Computed values

Compound; Space group; System; Theory; Remark; Result; experiment
yttrium fluoride; P6_3/m; -; r2SCAN; without LO-TO splitting; top optical phonon 470 cm⁻¹; YF3 (Pnma): highest zone-centre phonon = 514 cm⁻¹ (295 K, polarized Raman)
C12H28Cs2MgN12O22; P-1; -; r2SCAN+rVV10; -; volume 10 Å³ per atom; -
Nb4TiCN4; P3m1; -; r2SCAN; -; energy of formation -1.2 eV per atom; -
Rb2Bi2(SeO3)3F2; Cm; F vacancy; HSE06; further charges may be stable; "transition level above valence band (+1/-1) 2.92 eV; transition level below conduction band (+1/-1) 1.61 eV"; -
NiPtAl intermetallic; I4mm; -; r2SCAN; -; "colour CIELAB (L*) 75; colour CIELAB (a*) 1; colour CIELAB (b*) 5; colour CIELAB (C*) 6"; -
melt-quenched amorphous Si0.59Mg0.36Al0.05O1.62; -; -; r2SCAN+rVV10; a learned potential made the glass; "density 2.627 g/cm³; Young's modulus 86.851 GPa; mean coordination of the cations 4.312; mean bond length 1.800 Å; formation energy -2.973 eV/atom"; -
ZnMgTeSe; R3m; -; r2SCAN+rVV10; -; "density 4.50 g/cm³; energy above competing phases 38 meV/atom; cohesive energy 3.14 eV/atom"; -
TiCuPSe5; P-1; Br_Se, site 2i at 0.06 0.23 0.53, in the growth that favours it most; r2SCAN+rVV10 with HSE06 band edges; -; "formation energy with Fermi level at valence band top (charge +1) 0.62 eV; formation energy with Fermi level at valence band top (charge 0) 0.89 eV; formation energy with Fermi level at valence band top (charge -1) 1.98 eV"; -
TiHf3C2O2; P-3m1; -; SevenNet-l3i5 (machine-learned potential); -; lowest optical phonon at the zone centre (negative if imaginary) 19.66 cm⁻¹; -
Sr3RhC3P2N; Pm; -; PBEsol; -; energy of formation -0.3 eV per atom; -
C17H10BrNO3; P-1; -; HSE06; -; calculated band gap 3.1 eV; -
chalcopyrite lithium indium diselenide; -; -; HSE06; -; calculated least direct gap 2.57 eV; LiInSe2 (Pna21): band gap = 2.83 eV (298 K)
palladium; -; -; r2SCAN; -; "highest phonon frequency 221 cm-1; mean phonon frequency 140 cm-1; Debye temperature of the mean phonon frequency 268 K; widest phonon gap 0 cm-1; zero point energy 26.0 meV/atom; isochoric specific heat at 298 K 0.225 J/(g K)"; Debye temperature = 274 K (bulk value)
BSi2As; I-42d; -; PET-MAD-S 1.6 (machine-learned potential); -; energy of formation -0.1 eV per atom; -
SrHTe; R3m; -; r2SCAN+rVV10; -; distance to the next valence band 0.00 eV; -
MnFeCo4Ga2 intermetallic; R-3m; -; r2SCAN; -; bulk modulus 188 GPa; -
La3ZnGa2 intermetallic; P4/mmm; -; r2SCAN; -; "elastic constant (C11) 75.7 GPa; elastic constant (C12) 37.7 GPa; elastic constant (C13) 42.2 GPa; elastic constant (C33) 78.4 GPa; elastic constant (C44) 34.6 GPa; elastic constant (C66) 37.7 GPa"; -
NiAs-type chromium antimonide; -; -; r2SCAN; -; "field gradient Vzz (Cr) -1.34 ×10²¹ V/m²; field gradient's asymmetry (Cr) 0.00; quadrupole coupling size (Cr) 4.85 MHz; highest NQR line (Cr) 2.42 MHz; field gradient Vzz (Sb) 7.07 ×10²¹ V/m²; field gradient's asymmetry (Sb) 0.00"; -
lithium titanium pyrophosphate; P2_1; -; r2SCAN+U and HSE06; signs depend on the cell's orientation; "piezoelectric strain coefficient (d14) 1.0 pC/N; piezoelectric strain coefficient (d16) 1.8 pC/N; piezoelectric strain coefficient (d21) 2.1 pC/N; piezoelectric strain coefficient (d22) -0.4 pC/N; piezoelectric strain coefficient (d23) 3.3 pC/N; piezoelectric strain coefficient (d25) 3.0 pC/N"; -
M-type LuTaO4; C2/c; -; r2SCAN; -; bulk modulus 174 GPa; -
BaAu2SnBi intermetallic; P2_1/m; -; r2SCAN+rVV10; -; "mean Bader charge (Ba) 1.33 e; mean Bader charge (Au) -0.89 e; mean Bader charge (Sn) 0.39 e; mean Bader charge (Bi) 0.06 e"; -
Sr2MgPd4Sb3; P-4m2; Bi substituting for Sb (5-fold site), 16.7% Bi; EV93; -; density of states within about 0.4 eV of the Fermi level 0.436 states/eV per atom; -
yttrium rhodium hydride (YRhH3); Cmcm; -; r2SCAN; -; "mean Bader charge (Y) 1.92 e; mean Bader charge (Rh) -0.60 e; mean Bader charge (H) -0.44 e"; -
bismuth magnesium vanadium oxide (BiMgVO5); P2_1/c; conduction electrons; r2SCAN + spin-orbit coupling; The electrons are so heavy that they may hop rather than move in bands, which the calculation assumes; "Seebeck coefficient at 300 K (doping 1e+18 per cm³) -724 μV/K; Seebeck coefficient at 300 K (doping 1e+19 per cm³) -525 μV/K; Seebeck coefficient at 300 K (doping 1e+20 per cm³) -328 μV/K; Seebeck coefficient at 300 K (doping 1e+21 per cm³) -134 μV/K"; -